compound; space group; case; measured; method; result
PbCdSe₂; R3̄m, No. 166; -; -; LDA; lowest optical-branch frequency at the BZ center (negative for an imaginary mode) 64.88 1/cm
cubic boron phosphide; -; uniaxially strained by -0.5% along [111]; "unstrained BP (F-43m): thermal conductivity 350 W/(m K) (300 K); unstrained BP (zincblende, F-43m): thermal conductivity 4.6 W/(cm K)"; PBEsol; "lowest optical-branch frequency at the BZ center (negative for an imaginary mode) 813.6 1/cm; average lattice thermal conductivity at 300 K 517.6 W/m·K; lattice thermal conductivity perpendicular to the c axis at 300 K 511.3 W/m·K; c-axis lattice thermal conductivity at 300 K 530.3 W/m·K; isotopically pure lattice thermal conductivity κ_pure at 300 K, averaged over x, y and z 581.1 W/m·K"
TiTa₂VC₄; P4/mmm, No. 123; -; -; PBEsol; lowest optical-branch frequency at the BZ center (negative for an imaginary mode) 152.1 1/cm
sinoite (disilicon dinitride oxide); -; uniaxially strained by +2% along [010]; -; PBEsol; "lowest optical-branch frequency at the BZ center (negative for an imaginary mode) 167.8 1/cm; average lattice thermal conductivity at 300 K 74.78 W/m·K; isotopically pure lattice thermal conductivity κ_pure at 300 K, averaged over x, y and z 75.90 W/m·K"